First-principles data

r²SCAN run on Hf3Cu2 glass (remark: a learned potential made the glass) finished: Fermi-level density of states = 0.79 per eV per atom, bare Sommerfeld coefficient = 2.3 ×10⁻⁴ k_B/K per atom
r²SCAN run on Sr6Mg23 (Fm-3m) finished: vibrational entropy S_vib at T = 50 K = 102 J/(mol K), vibrational entropy S_vib at T = 100 K = 345 J/(mol K), vibrational entropy S_vib at T = 200 K = 745 J/(mol K), vibrational entropy S_vib at T = 298 K = 1012 J/(mol K), vibrational entropy S_vib at T = 600 K = 1505 J/(mol K), vibrational entropy S_vib at T = 1000 K = 1870 J/(mol K)
PBEsol+DMFT run on FeB-type manganese monoboride (MnB), +1.5% [010] uniaxial strain, lateral dimensions fixed finished: Sommerfeld coefficient γ = 24.66 mJ/(mol K²); vs experiment: unstrained MnB (Pnma): Sommerfeld coefficient 5.48 mJ/(mol K²)
r²SCAN run on Hf2SeS2 (Immm) finished: energy above the convex hull = 97 meV atom⁻¹, cohesive energy Ec = 5.82 eV per atom, DOS(EF) = 0.40 per eV per atom, unenhanced Sommerfeld coefficient γ = 4.65 mJ/(mol K²), mass density = 7.99 g/cc, E_form (SOC) = -1.585 eV per atom
r²SCAN run on Ni6 Pt1 Rh1 (No. 123) finished: energy above the convex hull = 7 meV atom⁻¹, cohesive energy Ec = 4.92 eV per atom, DOS(EF) = 1.17 per eV per atom, unenhanced Sommerfeld coefficient γ = 22.16 mJ/(mol K²), mass density = 11.51 g/cc, E_form (SOC) = -0.037 eV per atom
r²SCAN run on Zr2Co3Ge2 (R3m) finished: energy above the convex hull = 100 meV atom⁻¹, cohesive energy Ec = 5.24 eV per atom, DOS(EF) = 0.59 per eV per atom, unenhanced Sommerfeld coefficient γ = 9.73 mJ/(mol K²), mass density = 8.02 g/cc
r²SCAN run on Ge2 Pt1 Ru1 Y1 (No. 119) finished: energy above the convex hull = 29 meV atom⁻¹, cohesive energy Ec = 5.59 eV per atom, DOS(EF) = 0.39 per eV per atom, unenhanced Sommerfeld coefficient γ = 4.60 mJ/(mol K²), mass density = 9.95 g/cc, E_form (SOC) = -0.813 eV per atom
r²SCAN run on Pt2 Ti5 V1 (No. 115) finished: energy above the convex hull = 2 meV atom⁻¹, cohesive energy Ec = 5.60 eV per atom, DOS(EF) = 0.79 per eV per atom, unenhanced Sommerfeld coefficient γ = 14.88 mJ/(mol K²), mass density = 9.09 g/cc, E_form (SOC) = -0.673 eV per atom
r2SCAN+rVV10 run on α-molybdic oxide (MoO3) finished: CV,m at 50 K = 10.4 J/(mol K), CV,m at 100 K = 30.4 J/(mol K), CV,m at 200 K = 57.6 J/(mol K), CV,m at 298 K = 71.6 J/(mol K), CV,m at 600 K = 89.6 J/(mol K), CV,m at 1000 K = 95.6 J/(mol K); vs experiment: heat capacity 17.92 cal/(mol K) (298 K)
r2SCAN+rVV10 run on Bi1 Cl1 Ga1 (No. 2) finished: energy above the convex hull = 50 meV atom⁻¹, cohesive energy Ec = 2.88 eV per atom, DOS(EF) = 0.005 per eV per atom, unenhanced Sommerfeld coefficient γ = 0.036 mJ/(mol K²), mass density = 5.87 g/cc, E_form (SOC) = -0.581 eV per atom
r²SCAN run on PdSn3 with iron occupying 4 out of 8 palladium sites finished: volume change relative to the constituent elements = -7.10 %, heat of formation = -0.1111 eV/atom, energy relative to competing phases = 0.0461 eV/atom
r²SCAN run on Sc4MgRhGa2 (R-3m) finished: energy above the convex hull = 49 meV atom⁻¹, cohesive energy Ec = 4.24 eV per atom, DOS(EF) = 0.47 per eV per atom, unenhanced Sommerfeld coefficient γ = 8.88 mJ/(mol K²), mass density = 4.89 g/cc
PBEsol+DMFT run on (1 0 0) C1 N1 Ti2 W2 surface (No. 119), 4.2 Å slab finished: Sommerfeld coefficient γ = 11.358 mJ/(mol K²)
r2SCAN+rVV10 run on Cl14 Fr1 Hf1 (No. 1) finished: energy above the convex hull = 81 meV atom⁻¹, DOS(EF) = 0.49 per eV per atom, unenhanced Sommerfeld coefficient γ = 18.4 mJ/(mol K²), mass density = 3.09 g/cc, E_form (SOC) = -1.045 eV per atom
r²SCAN run on Ce1 O20 Pa9 (No. 2) finished: energy above the convex hull = 0.0 meV atom⁻¹, cohesive energy Ec = 7.81 eV per atom, DOS(EF) = 0.16 per eV per atom, unenhanced Sommerfeld coefficient γ = 11.4 mJ/(mol K²), mass density = 10.23 g/cc, E_form (SOC) = -3.882 eV per atom
PBEsol run on Al3AsSb2 (P-3m1) finished: lowest Γ-point phonon frequency excluding acoustic modes (imaginary reported as negative) = 75.25 1/cm, direction-averaged CLTE at 300 K = 15.90 ppm/°C, average Grüneisen parameter at 300 K = 1.878, isobaric heat capacity Cp at T = 300 K = 148.14 J/(mol K), S_298.15 = 225.72 J/(mol K)
r²SCAN run on As1 Bi1 O5 Sr1 (No. 2) finished: CV,m at 50 K = 38.4 J/(mol K), CV,m at 100 K = 81.6 J/(mol K), CV,m at 200 K = 130.4 J/(mol K), CV,m at 298 K = 156.0 J/(mol K), CV,m at 600 K = 184.8 J/(mol K), CV,m at 1000 K = 193.6 J/(mol K)
r²SCAN run on Bi2 Zn1 Zr6 (No. 189) finished: energy above the convex hull = 0.0 meV atom⁻¹, cohesive energy Ec = 4.88 eV per atom, DOS(EF) = 0.46 per eV per atom, unenhanced Sommerfeld coefficient γ = 9.90 mJ/(mol K²), mass density = 8.36 g/cc, E_form (SOC) = -0.392 eV per atom
r²SCAN run on As1 P2 Pd8 (No. 8) finished: energy above the convex hull = 44 meV atom⁻¹, cohesive energy Ec = 4.29 eV per atom, DOS(EF) = 0.38 per eV per atom, unenhanced Sommerfeld coefficient γ = 9.9 mJ/(mol K²), mass density = 9.93 g/cc
r²SCAN run on SrGe2O5 (C2/c) finished: CV,m at 50 K = 19.2 J/(mol K), CV,m at 100 K = 57.6 J/(mol K), CV,m at 200 K = 115.2 J/(mol K), CV,m at 298 K = 147.2 J/(mol K), CV,m at 600 K = 182.4 J/(mol K), CV,m at 1000 K = 192.8 J/(mol K)
r²SCAN run on In3 O2 Sr9 (No. 164) finished: energy above the convex hull = 29 meV atom⁻¹, cohesive energy Ec = 3.19 eV per atom, DOS(EF) = 0.63 per eV per atom, unenhanced Sommerfeld coefficient γ = 20.7 mJ/(mol K²), mass density = 4.37 g/cc
PBEsol+DMFT run on Pt1 S4 Ti1 (No. 109) finished: Sommerfeld coefficient γ = 2.022 mJ/(mol K²)
r2SCAN, harmonic run on HfZr7O12S4 (P2221) finished: upper bound over lower bound of the lowest forbidden phonon frequency range (DFT-r2SCAN, 1 if there is none) = 1, ZPVE (r²SCAN) = 62.9 meV atom⁻¹, vibrational contribution to the entropy at 298 K using the r²SCAN functional = 468 J/(mol K)
r²SCAN run on Ga7 Ir2 Y3 (No. 65) finished: energy above the convex hull = 47 meV atom⁻¹, cohesive energy Ec = 4.63 eV per atom, DOS(EF) = 0.43 per eV per atom, unenhanced Sommerfeld coefficient γ = 12.2 mJ/(mol K²), mass density = 8.16 g/cc, E_form (SOC) = -0.754 eV per atom
r²SCAN run on Ga1 In2 Sn2 (No. 12) finished: energy above the convex hull = 131 meV atom⁻¹, cohesive energy Ec = 2.70 eV per atom, DOS(EF) = 0.46 per eV per atom, unenhanced Sommerfeld coefficient γ = 5.45 mJ/(mol K²), mass density = 7.09 g/cc, E_form (SOC) = 0.133 eV per atom
r²SCAN run on Al1 Au4 Sc2 Zn1 (No. 166) finished: energy above the convex hull = 30 meV atom⁻¹, cohesive energy Ec = 4.04 eV per atom, DOS(EF) = 0.45 per eV per atom, unenhanced Sommerfeld coefficient γ = 8.40 mJ/(mol K²), mass density = 11.52 g/cc, E_form (SOC) = -0.708 eV per atom
r²SCAN run on Au3 Ba1 Sn1 (No. 107) finished: energy above the convex hull = 15 meV atom⁻¹, cohesive energy Ec = 3.69 eV per atom, DOS(EF) = 0.48 per eV per atom, unenhanced Sommerfeld coefficient γ = 5.60 mJ/(mol K²), mass density = 10.98 g/cc, E_form (SOC) = -0.576 eV per atom
r²SCAN run on Cl6 Li1 Na1 Rh1 (No. 163) finished: energy above the convex hull = 45 meV atom⁻¹, cohesive energy Ec = 3.05 eV per atom, DOS(EF) = 0.52 per eV per atom, unenhanced Sommerfeld coefficient γ = 11.07 mJ/(mol K²), mass density = 2.84 g/cc
PBEsol+DMFT at 600 K with a fixed double counting, paramagnetic run on nickel subsulphide (Ni3S2) (No. 155) finished: gap in the paramagnetic DMFT spectral function = 0.0 eV, effective mass enhancement from dynamical mean-field theory = 1.50, linear specific-heat coefficient γ (DMFT, per f.u.) = 7.6 mJ/(mol K²), largest single-axis instantaneous local moment from dynamical mean-field theory = 1.04 Bohr magnetons, largest persistent on-site moment along one axis in the paramagnetic DMFT solution = 0.10 Bohr magnetons; vs experiment: band gap 0 eV (a metal, no gap), Sommerfeld coefficient 8.1 mJ/(mol K²) (at low temperatures, by heat-pulse calorimetry)
PET-OMAD-S (machine-learned potential) run on chalcopyrite CuAlSe2 (I-42d) finished: direction-averaged CLTE at 300 K = 6.837 ppm/°C, average Grüneisen parameter at 300 K = 0.802, isobaric heat capacity Cp at T = 300 K = 92.48 J/(mol K), S_298.15 = 136.96 J/(mol K)
PBEsol+DMFT run on CoNi4Cu3 (P2/m), -1% biaxial strain in the (001) plane finished: Sommerfeld coefficient γ = 102.00 mJ/(mol K²)
PBEsol+DMFT run on (0 0 1) Co1 Ni2 Sn4 surface (No. 12), 10.0 Å slab finished: Sommerfeld coefficient γ = 9.737 mJ/(mol K²)